r²SCAN gives K$_{2}$Na$_{2}$Sm$_{4}$Ta$_{2}$O$_{13}$ (space group C2/c) a volume per atom of 15.0 Å³ per atom. In experiments on K2Na2Sm4Ta2O13 (C2/c), the volume is 15.02 Å³/atom (294 K, diffraction).
PBEsol gives CdHgZnTe$_{3}$ (space group Cm) a volume per atom of 32.0 Å³ per atom.
r²SCAN predicts that Cs2U3OsO12 (space group R-3m) has a volume per atom of 18.2 Å³ per atom.
PBEsol predicts that VSi$_{2}$ (space group Fm$\bar{3}$m) has a volume per atom of 15.2 Å³ per atom. Experimentally, VSi2 (P6422) has a volume of 12.82 Å³/atom (diffraction).
r²SCAN predicts that Ni$_{3}$Cu$_{2}$ (space group R$\bar{3}$m) has a volume per atom of 10.8 Å³ per atom.
r²SCAN+rVV10 gives PtSnS$_{4}$ (space group C2/m) a volume per atom of 20.9 Å³ per atom.
r²SCAN gives Ti3Ni2Pd (space group P4/mmm) a volume per atom of 14.2 Å³ per atom.
r²SCAN+rVV10 gives CrSeAt (space group Pmmn) a volume per atom of 28.7 Å³ per atom.
r²SCAN gives Mg3HfO5 (space group P21/c) a volume per atom of 10.5 Å³ per atom.
r²SCAN predicts that CsNb3Se3 (space group P21/m) has a volume per atom of 27.9 Å³ per atom.
r²SCAN predicts that Li$_{2}$BeGeS$_{4}$ (space group I$\bar{4}$) has a volume per atom of 18.4 Å³ per atom.
PET-OMat-S (machine-learned potential) gives LuScSi$_{2}$ (space group Amm2) a volume per atom of 19.2 Å³ per atom.
PBEsol gives LaCeCu$_{2}$Si$_{2}$ (space group P$\bar{6}$m2) a volume per atom of 19.9 Å³ per atom.
r²SCAN predicts that Pd$_{8}$Ag$_{2}$Al (space group C2/m) has a volume per atom of 15.2 Å³ per atom.
PET-OMat-S (machine-learned potential) gives Pb2Mn2Y (space group No. 139) (remark: not the ground state) a volume per atom of 23.6 Å³ per atom.
r²SCAN predicts that La$_{3}$Cu$_{4}$P$_{4}$O$_{2}$ (space group I4/mmm) has a volume per atom of 16.9 Å³ per atom.
r²SCAN+rVV10 predicts that FeSn8 (space group P-62m) has a volume per atom of 24.6 Å³ per atom.
r²SCAN predicts that Ba$_{2}$Co$_{4}$Ge$_{3}$As (space group Amm2) has a volume per atom of 20.3 Å³ per atom.
r²SCAN predicts that hexagonal InGaO3 (space group P63/mmc) has a volume per atom of 11.5 Å³ per atom. As measured, it has a volume of 11.42 Å³/atom (diffraction).
r²SCAN gives CaAg3In2 (space group P63/mmc) a volume per atom of 21.7 Å³ per atom.
r²SCAN+rVV10 predicts that ScSbSe$_{2}$ (space group C2/m) has a volume per atom of 27.2 Å³ per atom.
MS0 predicts that Co3Pd (space group P-6m2) (spins ferromagnetic) has a volume per atom of 12.1 Å³ per atom.
HSE06 predicts that AgGaSn (space group Fmmm) has a volume per atom of 21.3 Å³ per atom.
r²SCAN predicts that Cu$_{2}$PbTe$_{3}$ (space group Imm2) has a volume per atom of 29.8 Å³ per atom.